First-principles data

r²SCAN run on rhombohedral IrV2C in R3m, uniaxial strain ε = +0.5% along [11-20] finished: a = 2.836 Å, cell parameter along the c axis = 19.60 Å, density = 11.14 g/cm3, mean NN distance = 2.159 Å, shortest center-to-vertex distance in the Ir coordination polyhedron = 2.663 Å, maximum distance from Ir to its first-shell neighbors = 2.849 Å
r²SCAN run on Ag in Fm-3m, at 300 K finished: 50% thermal conductivity accumulation frequency = 82 cm^-1, 90% thermal conductivity accumulation frequency = 121 cm^-1
r²SCAN + SOC run on monoclinic Rb2Te5 in C2/m (remark: The undoped crystal's own electrons and holes change the coefficient by 10 μV/K or more up to 10¹⁸ per cm³ at 600 K and up to 10¹⁹ at 900 K, and the second set's often at heavier doping and lower temperature too. Those values, of which some even have their sign reversed, hang on the gap, and on giving electrons and holes the same relaxation time. r2SCAN usually makes a gap too narrow. HSE06 gives these bands a gap of 0.76 eV) finished: σ/τ (undoped, 300 K) = 0.00052 ×10¹⁸ per Ω m s, σ/τ (undoped, 600 K) = 0.12 ×10¹⁸ per Ω m s, σ/τ (undoped, 900 K) = 0.98 ×10¹⁸ per Ω m s
r²SCAN run on tetragonal SnP finished: atomic volume = 22 Å3/atom
GW (G0W0@r²SCAN) run on triclinic NbBiO4 in P-1 finished: calculated bandgap = 4.2 eV [experimental value: optical gap 3.36 eV (at an unstated temperature, by diffuse reflectance, on a polycrystal)]
r²SCAN run on CaBi2S2F4 in I4/mmm finished: principal component of the electric field gradient at the fluorine site = -2.27 ×10²¹ V/m², F-site field-gradient asymmetry parameter = 0.31
GGA-PBEsol run on orthorhombic AlZnBO4 in Pnma finished: atomic volume = 9 Å3/atom
r²SCAN run on Be2PbSiAs4 in I-4 finished: bulk modulus B_0 = 71 GPa